Task: estimate the MS-B86bl result for Ca2 Ga1 Pd3 [R-3m].
Answer: cell volume per atom 19.1 Å3/atom

Task: estimate the PBEsol result for ordered In0.875Ga0.125P0.25As0.75 [Pmm2] (+1% biaxial strain in the (001) plane).
Answer: cell volume per atom 27.0 Å3/atom

Task: estimate the PBEsol result for Sr2In2Al2Te5Se3 [P1].
Answer: cell volume per atom 31.6 Å3/atom

Q: What does LDA give for B2 O6 Pb1 Zr1 [R-3] (at 12 GPa)?
A: The cell volume per atom is 10.9 Å3/atom.

Q: What does r2SCAN+rVV10 give for Ba2 N4 Ti1 Zn2 [P4_2/mcm]?
A: The cell volume per atom is 15.7 Å3/atom.

Q: What does PBEsol give for Au2 Cd1 Se2 Si1 Te2 [Fmm2]?
A: The cell volume per atom is 27.4 Å3/atom.

Task: estimate the LDA result for HfFe4Co [F-43m].
Answer: cell volume per atom 11.8 Å3/atom

Task: estimate the r2SCAN result for Sc5In7Sn8 [I4/m].
Answer: cell volume per atom 23.4 Å3/atom

Task: estimate the r2SCAN+U+rVV10 result for Br6 Ce1 Mn1 [P-31m].
Answer: cell volume per atom 32.8 Å3/atom

Task: estimate the r2SCAN+SOC result for Ti3Cd [P63/mmc].
Answer: cell volume per atom 17.8 Å3/atom

As measured, O3 Se1 Zn1 (Pbca) has a volume of 13.40 Å³/atom (diffraction).
Task: estimate the r2SCAN result for O3 Se1 Zn1 [Pbca].
Answer: cell volume per atom 13.5 Å3/atom

Task: estimate the PET-OMat-S (machine-learned potential) result for ZrNiGe half-Heusler (-1.5% biaxial strain in the (001) plane).
Answer: cell volume per atom 16.6 Å3/atom

In experiments on CaSnSiO5 (C2/c), the volume is 12.13 Å³/atom (300 K, diffraction).
Task: estimate the PBE result for malayaite (CaSnSiO5).
Answer: cell volume per atom 12.7 Å3/atom

Task: estimate the r2SCAN result for C2 Sn2 Ta1 Zr2 [R-3m].
Answer: cell volume per atom 16.8 Å3/atom

Task: estimate the r2SCAN+rVV10 result for Mn2 Se3 [R-3m].
Answer: cell volume per atom 20.8 Å3/atom

Task: estimate the rigid-ion Morse (force field) result for Ge1 O3 Zn1 [Amm2].
Answer: cell volume per atom 14.0 Å3/atom

Task: estimate the r2SCAN result for Al13 Cr4 Si4 [F-43m].
Answer: cell volume per atom 15.2 Å3/atom

Q: What does r2SCAN+rVV10 give for La1 Se4 Si1 Tl1 [P2_1/m]?
A: The cell volume per atom is 28.2 Å3/atom.

When TiO2 (P42/mnm) is measured, the volume is 10.38 Å³/atom (diffraction).
Task: estimate the GFN1-xTB (tight binding) result for columbite TiO2.
Answer: cell volume per atom 9.2 Å3/atom

Q: What does r2SCAN+SOC give for Co4 Nb1 Ta4 W2 Zr1 [Amm2] (+1.5% biaxial strain in the (001) plane)?
A: The cell volume per atom is 15.4 Å3/atom.

Q: What does r2SCAN+rVV10 give for N4 Tb1 Ti1 V1 [P-1]?
A: The cell volume per atom is 13.5 Å3/atom.

Q: What does HISS give for In3BSbPAs2 [Cm]?
A: The cell volume per atom is 24.5 Å3/atom.

Task: estimate the r2SCAN result for MgHfH4 [R-3m].
Answer: cell volume per atom 8.6 Å3/atom

Task: estimate the r2SCAN result for B1 Mn3 Sb1 [Pm-3m].
Answer: cell volume per atom 14.8 Å3/atom